DFT results

Compound & Symmetry & experiment & Method & Remark & Formation energy from the elements [eV/atom] \\
\hline
IrSnO4 & #109 & - & r²SCAN+rVV10 & - & -1.4 \\
BiRbS2 & #160 & - & GGA-PBEsol & - & -0.8 \\
MoBaCl6 & #148 & - & r²SCAN+U+rVV10 & - & -1.7 \\
GaMg2Sc & #123 & - & r²SCAN & - & -0.3 \\
Zn4AuAgPt6 & #139 & - & HSE & doubtful: it includes the strain energy of another functional's geometry & -0.5 \\
VGaCo2 & P4/mmm & VGaCo2 (Fm-3m): formation enthalpy -113.6 kJ/mol (powder, 298 K, high-temperature direct synthesis calorimetry) & LAK & doubtful: it includes the strain energy of another functional's geometry & -0.1 \\
Nb2ZrC2 & #15 & - & GGA-PBEsol & - & -0.7 \\
B20 NiSi & P213 & NiSi (Pnma): formation enthalpy -85.9 kJ/mol & r²SCAN & - & -0.4 \\